Computed values

- wolframite-type InVO4: PET-OMat-S (machine-learned potential) average volume per atom 11.5 Å³ per atom [experiment: InVO4 (Cmcm): volume 13.53 Å³/atom (diffraction)]
- monoclinic C4H6 (C2/m, monoclinic), -0.75% biaxial strain in the (001) plane: rVV10 average volume per atom 8.8 Å³ per atom
- monoclinic Hg4Ti6Ta4O25 (P2/c, monoclinic): r2SCAN+U average volume per atom 12.5 Å³ per atom
- hexagonal HfTe2 (P6_3mc, hexagonal): r2SCAN+rVV10 average volume per atom 31.4 Å³ per atom
- Ni4Pt4Cu6Sb5 (I-4): DFT (r2SCAN) average volume per atom 15.1 Å³ per atom
- trigonal K3ErOs2O9 (P-3m1, trigonal): DFT (r2SCAN) average volume per atom 12.9 Å³ per atom
- chalcopyrite CdGeAs2 (I-42d), at 0.5 GPa: PBEsol+D3 average volume per atom 24.1 Å³ per atom
- orthorhombic AlPSe2S2 (P222, orthorhombic): r2SCAN+rVV10 average volume per atom 27.1 Å³ per atom
- CsYIn2I6 (R3): DFT (PBEsol) average volume per atom 46.7 Å³ per atom
- rhombohedral Co2Pt5Pd3Si5 (R3m, rhombohedral): DFT (r2SCAN) average volume per atom 15.5 Å³ per atom
- triclinic CuFeBr3Cl (P1, triclinic): r2SCAN+U+rVV10 average volume per atom 26.8 Å³ per atom
- Rb2CaCu2Cl6 (C2/m): r2SCAN+rVV10 average volume per atom 27.0 Å³ per atom
- zinc-blende CdSe (F-43m), +1.5% uniaxial strain along [110]: SevenNet-l3i5 (machine-learned potential) average volume per atom 30.1 Å³ per atom [experiment: unstrained CdSe (P63mc): volume 28.05 Å³/atom (diffraction)]
- monoclinic Li2CrO3 (C2/c, monoclinic): r2SCAN+U average volume per atom 9.9 Å³ per atom
- tetragonal Mg4Cu4AsP3 (I4mm, tetragonal): DFT (r2SCAN) average volume per atom 15.3 Å³ per atom
- monoclinic TlCrGeSe3 (P2_1/m, monoclinic): r2SCAN+rVV10 average volume per atom 24.6 Å³ per atom
- trigonal Nb10Pb7 (P-31m, trigonal), -2.4% biaxial strain in the (0001) plane: hybrid DFT (HSE06) average volume per atom 20.5 Å³ per atom
- hexagonal Ba2PdNiSb2 (P-6m2, hexagonal), -1.2% biaxial strain in the (0001) plane: MACE-MPA-0 (machine-learned potential) average volume per atom 28.9 Å³ per atom
- NiN2O2F4 (P21/c): r2SCAN+rVV10 average volume per atom 11.3 Å³ per atom
- orthorhombic ZnSnAsP (I2_12_12_1, orthorhombic): r2SCAN+rVV10 average volume per atom 23.6 Å³ per atom
- NiFeTe (P-3m1): r2SCAN+rVV10 average volume per atom 17.8 Å³ per atom
- tetragonal Fr4Ag3Cl10 (I4/mmm, tetragonal): r2SCAN+rVV10 average volume per atom 29.2 Å³ per atom
- cubic Nb3W (Fm-3m, cubic): DFT (r2SCAN) average volume per atom 17.4 Å³ per atom
- tetragonal Ag4TeS5 (I4/m, tetragonal), at 5 GPa: DFT (PBEsol) average volume per atom 17.6 Å³ per atom